Computed values

According to r²SCAN, OsPtSb₂Ti₂ (space group I4̄2d, No. 122) has an abs(CQ) for Sb of 101 MHz and a highest ν_NQR(Sb) of 27.4 MHz.
According to r2SCAN+rVV10, ordered Ba₀.₅Ca₀.₅Te (space group Pmmn, No. 59) has a formation enthalpy of -1.98 eV atom⁻¹.
At the r²SCAN level, the (131) face of CN₅Ti₆ (space group C2/m, No. 12) shows an E_surf of 1.57 J/m².
At the r²SCAN level, AlMn₄Nb (space group F4̄3m, No. 216) shows a real dielectric function ε1(633 nm) of -4.1 and an imaginary part of the dielectric function at 633 nm of 33.
At the HSE06 level, N on O's site in amorphous Nb2O5 (mean over sites) (remark: this method missed its lab check; a learned potential made the glass) shows an E_vert(0→+1) referenced to the valence band maximum of 0.35 eV, an unrelaxed charge transition level, energy below E_CBM, 0 → +1 in the 0 geometry of 3.97 eV, an E_vert(0→-1) referenced to the valence band maximum of 3.12 eV, an unrelaxed charge transition level, energy below E_CBM, 0 → -1 in the 0 geometry of 1.20 eV, an E_vert(-1→0) referenced to the valence band maximum of 0.40 eV and an unrelaxed charge transition level, energy below E_CBM, -1 → 0 in the -1 geometry of 3.91 eV.
According to HSE06, Pt diffusing interstitially in bixbyite O₃Sc₂ (+2 charge state) has an E_mig for 3D diffusion of 1.28 eV.
According to r²SCAN, Al₅Ir₃ (space group P2/m, No. 10) has a cell volume per atom of 15.9 A^3/atom.
According to HSE06 + spin-orbit coupling, electrons in the conduction band of gahnite (Al₂O₄Zn) has a largest ratio of power factor to scattering time at 300 K of 2.5 ×10¹⁰ W/(m K² s), a largest ratio of power factor to scattering time at 600 K of 7.0 ×10¹⁰ W/(m K² s) and a largest ratio of power factor to scattering time at 900 K of 13 ×10¹⁰ W/(m K² s).
At the r2SCAN+rVV10 level, a R3̄c alumina(011̄2)/I4/mmm Ba₂HfS₄(001) stack shows an ideal work of separation (W_sep) of 1.09 J/m², a minimum distance across the interface d_min of 2.50 Å and an interfacial dipole of 1.16 eV.
According to r²SCAN, B₂FeRh₅Sc₂ (space group P4/mbm, No. 127) has a closest Rh–B contact distance of 2.18 Å, a closest Fe–Rh contact distance of 2.60 Å and a closest Sc–B contact distance of 2.63 Å.
According to HSE06, the (001) face of Ca₄NPSe (space group Cmcm, No. 63) (terminated by half a layer of Ca, with Ca₂PNSe beneath, from the bulk band edges) has a VBM depth below vacuum of 2.30 eV.
At the PBEsol level, the (100) face of HfN₅Nb₄ (space group I4/m, No. 87) (thickness t = 10.5 Å) shows a workfunction of 3.35 eV.
At the r²SCAN level, B₂MnMo₄Si (space group I4/mcm, No. 140) shows a second-order elastic constant C11 of 438 GPa, a second-order elastic constant C12 of 172 GPa, a second-order elastic constant C13 of 194 GPa, a second-order elastic constant C33 of 394 GPa, a second-order elastic constant C44 of 193 GPa and a second-order elastic constant C66 of 146 GPa.
At the r²SCAN level, Pt2AgIn2 (space group P4/mbm) (remark: metallic, and in good metals electrons carry most of the heat) shows a bulk-to-shear modulus ratio of 3.98, a longitudinal acoustic velocity of 3.73 km/s, a transverse acoustic velocity of 1.62 km/s, an average sound velocity of 1.83 km/s, a Debye temperature (ΘD) of 206 K and a κph,min of 0.55 W/mK.
At the r2SCAN+rVV10 level, Ce2SeS2 (space group Immm) shows a magnetic moment per atom of 0.00 μB per atom.
According to r2SCAN+U, CrVO4-type FeO₄P has a second-order elastic constant C44 of 86.6 GPa, a second-order elastic constant C55 of 75.0 GPa and a second-order elastic constant C66 of 67.4 GPa.
At the r2SCAN+U level, CoF₈Li₆ (space group Fm3̄m, No. 225) shows a cell volume per atom of 9.1 A^3/atom.
At the r²SCAN level, SrI2-type CaCl₂ shows a b-axis electron effective mass of 1.7 m_e, an electron mass parallel to the c-axis of 1.9 m_e and an effective electron mass in the a direction of 6.7 m_e.
According to r2SCAN+rVV10, C₆H₂₁BN₃P (space group Cc, No. 9) has a dE_g/dP of 283 meV/GPa, a calculated derivative of the band gap with respect to ln V of -2.86 eV, a calculated direct-gap volume deformation potential aV of -3.04 eV and a B of 10.1 GPa.
According to r²SCAN, a neutral Nb-on-W antisite in NbW2Mo8 (space group C2/m) (33-atom cell) has a density of states within about 0.4 eV of the Fermi energy of 0.504 states/eV per atom.
At the r²SCAN level, Au₃La₂PdZn₄ (space group P4̄m2, No. 115) shows an interband part of Im ε(ω) at a photon energy of 0.5 eV of 96, an interband part of Im ε(ω) at a photon energy of 0.75 eV of 66, an interband part of Im ε(ω) at a photon energy of 1 eV of 43, an interband part of Im ε(ω) at a photon energy of 1.25 eV of 27, an interband part of Im ε(ω) at a photon energy of 1.5 eV of 17 and an interband part of Im ε(ω) at a photon energy of 2 eV of 11.
According to HSE06, Cu₂GeS₃ (space group Imm2, No. 44) (+1.2% uniaxial deformation along [001]) (remark: doubtful) has a calculated min. direct gap of 0.771 eV. In the lab, unstrained Cu2GeS3 (Cc) shows a band gap of 1.59 eV (exciton photoluminescence).
According to r²SCAN, N₃Sr₃Ta (space group P6₃/m, No. 176) has an energy above the ground-state hull of 92 meV per atom, a cohesive energy Ec of 5.03 eV atom⁻¹, a density of 5.44 g/cm^3 and an E_form (SOC) of -1.070 eV atom⁻¹.
According to r2SCAN with HSE06 band edges, a C dopant on an O site (CO) in HIOPb (space group Pnma, No. 62) has a (+4/+3) transition level below the conduction band of 3.51 eV, a (+3/+2) triple donor level above the valence band of 0.71 eV, a (+3/+2) triple donor level below the conduction band of 2.98 eV, a (+2/+1) double donor level above the valence band of 1.55 eV and a (+2/+1) double donor level below the conduction band of 2.13 eV.